compound	space group	case	functional	remark	result	experiment
Zr2YN3	P-3m1	-	r2SCAN	-	ΔHf -1.96 eV/atom	-
ZrMgN2	I41/amd	-	r2SCAN	without LO-TO splitting	highest-frequency Γ mode without LO–TO splitting 557 cm-1	-
Bi4SnLa5	I4/m	-	r²SCAN+rVV10	-	⟨ε2^inter⟩ (800–2500 nm) 13	-
ZrSe3(001)/Te(10-10) interface	-	-	r²SCAN+rVV10	-	interface separation energy 0.25 J m⁻²; minimum interfacial distance 3.57 Å; interfacial dipole -0.01 eV	-
rock-salt MnO	Fm-3m	-	LAK	-	atomic volume 11.1 Å3/atom	volume 10.97 Å³/atom (diffraction)
Cu7RaK3S6	C2/m	-	r2SCAN	-	Cu–S nearest-neighbor distance 2.16 Å; K–S nearest-neighbor distance 3.07 Å; Ra–S nearest-neighbor distance 3.27 Å	-
KMgPO4·H2O	Pmn21	-	r2SCAN	-	mean K Bader volume 19.7 Å^3; mean Mg Bader volume 4.7 Å^3; mean H Bader volume 1.7 Å^3; mean P Bader volume 2.8 Å^3; mean O Bader volume 15.7 Å^3	-
Mo2Ti3WC6	C2/m	-	SevenNet-0 (machine-learned potential)	-	atomic volume 10.3 Å3/atom	-
ZrHfO4	Pc	aluminum–strontium complex (Al_{Hf}–Sr_{Hf}), ordered mixed crystal	HSE06	the host may rearrange around Al_Hf–Sr_Hf(-1)	binding energy for (Al_{Hf}–Sr_{Hf})[-] formed from Al_{Hf}[-] + Sr_{Hf}[0] (energy cost of separating the pair) 1.48 eV	-
SnCd7	Fm-3m	at the lattice parameters of Ag7Sn	HSE06	without LO-TO splitting	highest-frequency Γ mode without LO–TO splitting 199 cm-1	-
TaCuAg2Te4	P-42m	free holes	r²SCAN+SOC	-	maximum power factor divided by relaxation time at room temperature with a Seebeck coefficient magnitude of at least 100 μV/K 5.1 ×10¹⁰ W/(m K² s)	-
Y2InSn	P21/m	-	r2SCAN	-	per-atom electron population of the occupied Sn(5s) states 1.3; EF-referenced center of mass of the occupied Sn 5s partial DOS -7.57 eV; per-atom electron population of the occupied Sn(5p) states 3.0; EF-referenced center of mass of the occupied Sn 5p partial DOS -2.33 eV	-
Co2NiCuO4	P2/m	-	PBEsol	-	atomic volume 9.5 Å3/atom	-
Mg2Rh4Zn3	C2/m	-	r2SCAN	-	volume-normalized absorption cross section of a small nanosphere in water (400–700 nm) 20 μm²/μm³; volume-normalized absorption cross section of a small nanosphere in water (700–1350 nm) 4.3 μm²/μm³	-
Ba2ZnO3	C2/c	-	r2SCAN	-	explicit (electron-phonon) part of the temperature derivative of the energy gap at room temperature -0.78 meV/K; band gap ZPR at fixed lattice parameters -413 meV; electron-phonon renormalization of the band gap at room temperature (fixed lattice) -547 meV	-
Zr7Rh3	P63mc	-	r2SCAN	-	density of states at the Fermi level 0.95 per eV per atom	-